{"compound": "AgInSn", "space_group": "I4mm", "method": "r2SCAN+SOC", "remark": "doubtful", "density of states within about 0.2 eV of the Fermi level [states/eV per atom]": 0.465, "mean Fermi velocity [10⁵ m/s]": 10.20}
{"compound": "Rb₃KHg₂F₉", "space_group": "P3̄m1", "method": "r2SCAN", "resistivity times mean free path along worst axis [×10⁻¹⁶ Ω m²]": 332, "spin polarisation of current [%]": -100}
{"compound": "K₂NiCrSe₄", "space_group": "Fddd", "method": "r2SCAN+rVV10", "states at the Fermi level per eV per atom of its element (Ni 3d)": 0.84, "states at the Fermi level per eV per atom of its element (Cr 3d)": 0.63, "states at the Fermi level per eV per atom of its element (Se 4p)": 0.38}
{"compound": "V₂AlC/Ga₂AsSb (001) contact", "method": "r2SCAN with HSE06 band edges", "remark": "this method failed its lab check", "electron barrier [eV]": -0.04, "hole barrier [eV]": 0.45}
{"compound": "HfNbZn₄", "space_group": "F4̄3m", "method": "r2SCAN", "formation energy [eV/atom]": -0.2}
{"compound": "NiPt", "space_group": "C2/m", "method": "r2SCAN", "density [g/cm³]": 16}
{"compound": "V₃Se₄(101̄0)", "space_group": "P6₃/m", "method": "r2SCAN", "surface energy [J/m2]": 0.6}
{"compound": "Ti3VNi2", "space_group": "Pmma", "method": "r2SCAN", "remark": "metallic, and in good metals electrons carry most of the heat", "bulk over shear modulus": 4.03, "longitudinal sound speed [km/s]": 5.63, "transverse sound speed [km/s]": 2.43, "mean sound speed [km/s]": 2.75, "Debye temperature [K]": 339, "minimum lattice thermal conductivity [W/(m K)]": 1.0}
{"compound": "CdZnSe2", "space_group": "P-4m2", "system": "Se on Cd's site", "method": "HSE06", "remark": "further charges may be stable", "transition level above valence band (+2/+1) [eV]": 0.10, "transition level below conduction band (+2/+1) [eV]": 1.74, "transition level above valence band (+1/0) [eV]": 0.44, "transition level below conduction band (+1/0) [eV]": 1.40, "transition level above valence band (0/-2) [eV]": 1.77, "transition level below conduction band (0/-2) [eV]": 0.07}
{"compound": "Ba₂Ti₄O₉F₂", "space_group": "C2/m", "method": "r2SCAN", "highest phonon frequency [cm-1]": 910, "highest longitudinal phonon frequency at gamma [cm-1]": 910, "mean phonon frequency [cm-1]": 340, "Debye temperature of the mean phonon frequency [K]": 651, "widest phonon gap [cm-1]": 13, "zero point energy [meV/atom]": 63.2}
{"compound": "TlHg₂Cl₅(101)", "space_group": "P2₁/m", "method": "r2SCAN+rVV10", "surface energy [J/m2]": 0.3}
{"compound": "SrCrF4", "space_group": "I4/mcm", "method": "r2SCAN", "remark": "the magnetic order is undecided", "magnetic moment [μB/atom]": 0.7}
{"compound": "CdGa₂Te₂Se₂", "space_group": "C2", "method": "PBEsol", "formation energy [eV/atom]": -0.4}
{"compound": "CrP₄O₁₁", "space_group": "P2₁/c", "method": "r2SCAN+U", "magnetic moment [μB/atom]": 0.0}
{"compound": "chalcopyrite CdSnAs₂(001)", "space_group": "I4̄2d", "system": "top layer half a plane of As, then CdSn", "method": "r2SCAN+rVV10", "surface energy [J/m2]": 0.7}
{"compound": "Hf₄Ir₂Cu₃", "space_group": "P3̄m1", "method": "r2SCAN", "volume [Å³/atom]": 17}
{"compound": "PbCd₂ZnSe₄", "space_group": "Cm", "system": "Li substituting for Zn, 1 in 4", "method": "HSE06", "remark": "doubtful: the run may have ended in a false, metastable or unconverged electronic or spin state", "calculated gap between filled and empty levels [eV]": 0.000, "net spin moment of the cell [μB]": 0.000, "largest spin moment on one atom [μB]": 0.086}
{"compound": "AgInSTe", "space_group": "Cc", "method": "vdW-DF-C09", "remark": "doubtful: the gap is so narrow that the bands may be inverted", "electron effective mass [m_e]": 0.05}
{"compound": "Y₂Ir₄InSn₃", "space_group": "P4̄m2", "method": "r2SCAN", "mean Bader charge (Y) [e]": 1.85, "mean Bader charge (Ir) [e]": -1.39, "mean Bader charge (In) [e]": 0.53, "mean Bader charge (Sn) [e]": 0.45}
{"compound": "C28H32Cl2MnN8O2", "space_group": "P-1", "method": "r2SCAN+rVV10", "calculated band gap [eV]": 2.2}
{"compound": "B2 YCu", "lab value": "Poisson's ratio 0.3 (from measured elastic constants), bulk modulus 70.1 GPa (single crystal, from measured single-crystal elastic constants)", "method": "r2SCAN", "shear modulus [GPa]": 37.3, "Young's modulus [GPa]": 96.0, "Poisson ratio": 0.29, "density [g/cm³]": 6.10, "hydrostatic bulk modulus [GPa]": 75.1, "universal anisotropy index": 0.01}
{"compound": "Ag₈ZnGa₂", "space_group": "C2/m", "method": "r2SCAN", "remark": "metallic, and in good metals electrons carry most of the heat", "bulk over shear modulus": 4.00, "longitudinal sound speed [km/s]": 3.72, "transverse sound speed [km/s]": 1.61, "mean sound speed [km/s]": 1.82, "Debye temperature [K]": 212, "minimum lattice thermal conductivity [W/(m K)]": 0.59}
{"compound": "YSc₄Se₅", "space_group": "Immm", "method": "r2SCAN", "wavelength (dip in reflectance) [nm]": 430, "reflectance (dip in reflectance) [%]": 6}
{"compound": "Ca₃MoO₆", "space_group": "R3̄", "system": "free carriers (electrons)", "method": "r2SCAN with spin–orbit coupling", "highest power factor over relaxation time (300 K) [×10¹⁰ W/(m K² s)]": 12, "highest power factor over relaxation time (600 K) [×10¹⁰ W/(m K² s)]": 14, "highest power factor over relaxation time (900 K) [×10¹⁰ W/(m K² s)]": 14}
{"compound": "RuGe (100) [P2₁3]/AlF₃ (011̄2) [R3̄c] junction", "method": "r2SCAN+rVV10 with HSE06 band edges", "valence offset (film less substrate) [eV]": 8.78, "conduction offset (film less substrate) [eV]": -1.42}
{"compound": "LiNbPtCd", "space_group": "F4̄3m", "method": "LC-ωPBE", "volume [Å³/atom]": 15}
{"compound": "Na₃Mg₂TcO₆", "space_group": "C2/m", "method": "r2SCAN", "quadrupole coupling size (Tc) [MHz]": 32.2, "highest NQR line (Tc) [MHz]": 5.32}
{"compound": "Ru2TaIn", "space_group": "P4/mmm", "method": "r2SCAN", "interband ε2 (0.5 eV)": 19, "interband ε2 (0.75 eV)": 14, "interband ε2 (1 eV)": 13, "interband ε2 (1.25 eV)": 16, "interband ε2 (1.5 eV)": 20, "interband ε2 (2 eV)": 23}
{"compound": "La2NiAl4Ge2", "space_group": "I4/mmm", "system": "+2.4% biaxial strain in the (100) plane", "method": "PBEsol", "density of states within about 0.2 eV of the Fermi level [states/eV per atom]": 0.510, "energy relative to the unstrained cell [meV/atom]": 11.27, "mean in-plane stress, positive in tension [GPa]": 3.741}
{"compound": "FeHfSbO₆", "space_group": "P4₂nm", "method": "r2SCAN+U", "electrons per atom (filled shells, Fe 3d)": 5.6, "band centre from the valence band top (filled shells, Fe 3d) [eV]": -5.83, "electrons per atom (filled shells, Hf 5d)": 1.6, "band centre from the valence band top (filled shells, Hf 5d) [eV]": -3.50, "electrons per atom (filled shells, Sb 5s)": 0.7, "band centre from the valence band top (filled shells, Sb 5s) [eV]": -8.17}
{"compound": "mohite (Cu₂SnS₃)", "method": "HSE06", "calculated least direct gap [eV]": 0.59}
{"compound": "Na₂MgAlF₇", "space_group": "Imma", "method": "r2SCAN", "mean Bader basin volume (Na) [Å³]": 8.8, "mean Bader basin volume (Mg) [Å³]": 4.3, "mean Bader basin volume (Al) [Å³]": 3.0, "mean Bader basin volume (F) [Å³]": 14.7}